Formula & Symmetry & System & Method & Remark & Result & observed \\
\hline
TiNi4 & No. 87 & (110) facet, 11.9 Å thin film & WC & doubtful: it includes the strain energy of another functional's geometry & surface formation energy 2.92 J m-2 & - \\
Sr3Fe2TeO9 & P-3c1 & - & r2SCAN+U & - & electron DOS effective mass 4.8 m0; conduction band effective density of states N_c at 300 K 2.6e+20 per cm³; energy separation to the next conduction band of the same spin 0.00 eV; m_h 3.6 m0; m_h* (DOS) 5.5 m0; valence band effective density of states N_v at 300 K 3.3e+20 per cm³ & - \\
La2CuN & No. 63 & - & r²SCAN & - & nearest-neighbour La–N distance 2.58 angstrom; d_NN(Cu–Cu) 2.84 angstrom & - \\
CaSnN2 & No. 122 & - & HSE & - & electron band mass 0.26 m0 & - \\
TiNbB2 & No. 38 & - & r²SCAN & - & modulus of rigidity 199 GPa; Young's modulus (Y) 469 GPa & - \\
MnUSe3 & No. 63 & - & r2SCAN shifted to the HSE06 gap & - & calculated absorption onset relative to the band gap 0.34 eV; threshold energy for direct absorption of 10 per micrometer 1.62 eV; α_direct at λ = 589 nm 21 per μm; η_max of an ideal 0.5 μm thick solar cell (direct transitions only) 22.8 % & - \\
Sr2SnSbAs & No. 11 & - & r2SCAN+rVV10 & - & Sr-projected mean phonon frequency 105 cm⁻¹; Sn-projected mean phonon frequency 109 cm⁻¹; Sb-projected mean phonon frequency 96 cm⁻¹; As-projected mean phonon frequency 140 cm⁻¹ & - \\
Pt2CuAl4 & No. 139 & fixed Co2CuAl4 cell & GGA-PBEsol & - & bulk modulus B_0 211 GPa & - \\
Ta4AlC3 & P63/mmc & - & r²SCAN & - & G_iso 157 GPa; tensile modulus (isotropic) 391 GPa; orientation-averaged Poisson's ratio 0.243; c12 143 GPa; c13 144 GPa; c33 445 GPa & shear modulus = 132 GPa, Young's modulus = 324 GPa (β, 413 MAX phase), Poisson's ratio = 0.23 (β) \\
Sr4Cu3Si & No. 25 & - & r²SCAN & metallic, and in good metals electrons carry most of the heat & bulk/shear modulus ratio 1.81; longitudinal sound velocity v_L 3.65 km/s; v_t 2.06 km/s; average sound velocity 2.29 km/s; Debye temperature θ_D 224 K; κ_L,min 0.47 W m-1 K-1 & - \\
BaSrMgAsP & No. 36 & electron transport & r2SCAN + spin-orbit coupling & - & Seebeck coefficient at 900 K and a carrier concentration of 1e+18 cm⁻³ -555 μV/K; Seebeck coefficient at 900 K and a carrier concentration of 1e+19 cm⁻³ -360 μV/K; Seebeck coefficient at 900 K and a carrier concentration of 1e+20 cm⁻³ -182 μV/K; Seebeck coefficient at 900 K and a carrier concentration of 1e+21 cm⁻³ -89 μV/K & - \\
BaErFe4O7 & C2 & - & r2SCAN+U & - & mean Bader charge on barium atoms 1.58 e; mean Bader charge on erbium atoms 2.22 e; mean Bader charge on iron atoms 1.45 e; mean Bader charge on oxygen atoms -1.37 e & - \\
LaCu5Al7 & No. 44 & - & r²SCAN & - & density of states at the Fermi level 0.25 per eV per atom & - \\
La5Ir2O12 & No. 12 & - & r²SCAN & - & largest sphere-integrated spin magnetic moment 0.60 μ_B & - \\
NiCo3O8 & C2/m & - & r2SCAN+U shifted to the HSE06 gap & - & calculated absorption onset relative to the band gap 0.15 eV; threshold energy for direct absorption of 10 per micrometer 2.90 eV; α_direct at λ = 589 nm 0.00 per μm; η_max of an ideal 0.5 μm thick solar cell (direct transitions only) 9.4 % & - \\
Tm2Ru & No. 140 & (100) facet & r²SCAN & - & surface formation energy 1.05 J m-2 & - \\